We ran DD-r²SCANH on Sr<sub>4</sub>Po<sub>3</sub>S in No. 221 and found that its computed bandgap energy is 3.0 eV. We ran r²SCAN+rVV10 on AgIn<sub>2</sub>SbTe<sub>2</sub> in No. 119 and found that its B/G ratio is 2.83, its longitudinal elastic wave velocity (v<sub>l</sub>) is 3.36 km/s, its shear wave velocity is 1.65 km/s, its mean sound velocity v<sub>m</sub> is 1.85 km/s, its Debye temperature is 170 K and its minimal lattice thermal conductivity (k<sub>min</sub>) is 0.35 W/m-K. We ran r2SCAN on the (0 0 1) surface of Y<sub>3</sub>ZnN in No. 62 and found that its specific surface energy is 1.4 J/m2. When Cr replacing Rh (Cr<sub>Rh</sub>) in Rb<sub>2</sub>K<sub>2</sub>RhO<sub>4</sub> in No. 12 (substituted fraction x = 1/4) is calculated with r2SCAN, the total spin magnetic moment of the cell is 9.03 Bohr magnetons and the maximum site-projected spin moment is 1.456 Bohr magnetons. When MoCrB4 in R-3m is calculated with r2SCAN, the average volume per atom is 9 A^3/atom. When LiErF4 in I41/a is calculated with r2SCAN, the formation energy is -4.1 eV atom⁻¹. When ZrAsTe in No. 71 (start: HSE06) is calculated with G0W0@HSE06 with spin-orbit coupling, the classification margin from one-shot GW is 1.82 eV, the E<sub>inv</sub> (G0W0, negative for inverted bands) is -1.83 eV and the lasting inversion energy E<sub>inv</sub> at the G_0W_0 level is -1.82 eV. We ran RS-DDH on ZnY2O4 in Cmcm and found that its computed bandgap energy is 5.1 eV. When CuFeCl4 in P-42c is calculated with r²SCAN+U+rVV10, the electron effective mass is 11.00 m_0. We ran Boltzmann equation in r²SCAN+rVV10 on Cu<sub>3</sub>Ga<sub>3</sub>Te<sub>4</sub>Se<sub>2</sub> in No. 5 and found that its κ<sub>L</sub>,max/κ<sub>L</sub>,min at 300 K (r2SCAN, BTE) is 1.04, its κ<sub>lat</sub> along the lowest-conductivity axis (T = 300 K, BTE, r²SCAN) is 7.30 W/m-K, its r2SCAN Boltzmann-equation mean phonon linewidth relative to frequency at 300 K is 1.57 % and its average κ<sub>L</sub> at 300 K (BTE, r2SCAN) is 7.48 W/m-K. When a neutral S-on-Te antisite defect (S<sub>Te</sub>) in a sheet of Ga<sub>2</sub>TeS (32-atom host supercell) is calculated with HSE06 (remark: doubtful), the conduction band minimum below the vacuum level is 4.0 eV. We ran r²SCAN+rVV10 on BaNiIn in No. 11 and found that its formation energy is -0.3 eV atom⁻¹. When AuGaBi<sub>3</sub> in No. 46 is calculated with r²SCAN+rVV10, the ε″ (interband, 0.5 eV) is 116, the ε″ (interband, 0.75 eV) is 80, the ε″ (interband, 1 eV) is 68, the ε″ (interband, 1.25 eV) is 59, the ε″ (interband, 1.5 eV) is 43 and the ε″ (interband, 2 eV) is 27. We ran r²SCAN+rVV10 with HSE06 band edges on an I-site vacancy (V<sub>I</sub>) in laurionite-type Ba(OH)I and found that its ZPL for capture of a valence-band hole (initial charge state 0) is 3.84 eV, its relaxation energy E<sub>rel</sub> (hole capture, initial charge 0) is 0.73 eV, its average phonon energy for hole capture in charge state 0 is 40 meV, its classical activation barrier to radiationless hole capture at a centre of charge 0 is 3.34 eV, its emission peak energy for radiative hole capture in charge state 0 is 3.12 eV and its emission FWHM at 300 K for hole capture in charge state 0 is 0.50 eV. We ran r2SCAN on TaFe2 in P63/mmc and found that its rms vibrational amplitude of tantalum along a single axis at T = 298 K is 0.065 angstrom and its rms vibrational amplitude of iron along a single axis at T = 298 K is 0.060 angstrom. When NiPtGeO<sub>5</sub> in No. 9 is calculated with r²SCAN+U (remark: the magnetic order is undecided), the maximum atomic magnetic moment μ<sub>max</sub> is 1.66 Bohr magnetons, the magnetic polarization J is 0.00 T and the min(E<sub>non</sub>-FM) − E<sub>FM</sub> is 0.0 meV per magnetic atom. When In<sub>4</sub>Ga<sub>2</sub>Te<sub>3</sub>Se<sub>3</sub> in No. 156 is calculated with vdW-DF, the electron effective mass is 0.09 m_0. We ran r²SCAN+rVV10 on C<sub>16</sub>H<sub>13</sub>FO<sub>2</sub>S in No. 2 and found that its average volume per atom is 10 A^3/atom. When MnRh<sub>2</sub>Ti in No. 225 (lattice fixed to that of MnRh<sub>2</sub>Ga) is calculated with HSE06 (remark: without LO-TO splitting), the highest optical phonon frequency at Γ is 267 cm⁻¹. We ran r2SCAN on TaRu<sub>2</sub> in No. 65 and found that its Fermi-level DOS projected onto Ta 5d orbitals (per eV per Ta atom) is 0.50 and its Fermi-level DOS projected onto Ru 4d orbitals (per eV per Ru atom) is 1.00. We ran r²SCAN+SOC on chalcopyrite BeSiP<sub>2</sub> and found that its Seebeck coefficient S of the undoped material at 900 K is -61 μV K⁻¹. We ran r²SCAN+SOC on TeSe3O in P1 (remark: The undoped crystal's own electrons and holes change the coefficient by 10 μV/K or more up to 10¹⁸ per cm³ at 900 K, and the second set's often at heavier doping and lower temperature too. Those values hang on the gap, and on giving electrons and holes the same relaxation time. r2SCAN usually makes a gap too narrow. HSE06 gives these bands a gap of 1.70 eV) and found that its intrinsic σ/τ at 600 K is 3.6e-05 ×10¹⁸ per Ω m s and its intrinsic σ/τ at 900 K is 0.0036 ×10¹⁸ per Ω m s. When MoO(PO<sub>4</sub>) in No. 85 is calculated with r²SCAN+U+rVV10, the rms vibrational amplitude of molybdenum along a single axis at T = 298 K is 0.063 angstrom, the rms vibrational amplitude of phosphorus along a single axis at T = 298 K is 0.065 angstrom and the rms vibrational amplitude of oxygen along a single axis at T = 298 K is 0.088 angstrom. When VFe<sub>2</sub>Ni<sub>2</sub> in No. 12 is calculated with MACE-MPA-0 (machine-learned potential) (remark: not the ground state), the average volume per atom is 12 A^3/atom. When BaCa<sub>5</sub>Te<sub>6</sub> in No. 12 is calculated with r²SCAN+rVV10, the average on-site IFC (Ba) is 83 N/m, the average on-site IFC (Ca) is 58 N/m and the average on-site IFC (Te) is 70 N/m. When scheelite HoVO<sub>4</sub> is calculated with HSE06 (remark: 4f levels left out), the computed bandgap energy is 4.3 eV. When HoVO4 (I41/amd) is measured, the band gap is 3.79 eV (optical absorption). When LaCBr in C2/m is calculated with r²SCAN+rVV10, the formation energy is -1.3 eV atom⁻¹. We ran r2SCAN on Y<sub>3</sub>Sc<sub>2</sub>Ag<sub>3</sub> in No. 71 and found that its average volume per atom is 24 A^3/atom. When the (0 0 1) surface of rankinite (Ca<sub>3</sub>Si<sub>2</sub>O<sub>7</sub>) (top layer O, then Ca and SiO<sub>2</sub>, from the bulk band edges) is calculated with HSE06, the valence band maximum below the vacuum level is 6.9 eV. When non-crystalline Zn<sub>0.74</sub>Sn<sub>0.19</sub>Ge<sub>0.07</sub>O<sub>1.26</sub> is calculated with r²SCAN+rVV10 (remark: a learned potential made the glass), the mass per unit volume is 5.716 g/cm3, the E-modulus is 93.937 GPa, the avg. CN of cations is 4.550, the bond length (mean) is 1.993 angstrom and the formation energy E<sub>f</sub> is -1.619 eV atom⁻¹. When Cr<sub>2</sub>MnFeN in No. 123 is calculated with r2SCAN, the bulk elastic modulus is 138 GPa. We ran PBEsol on Mn<sub>2</sub>Ni<sub>10</sub>Al<sub>3</sub>Ga in No. 38 and found that its magnetic moment is 0.5 μ_B/atom.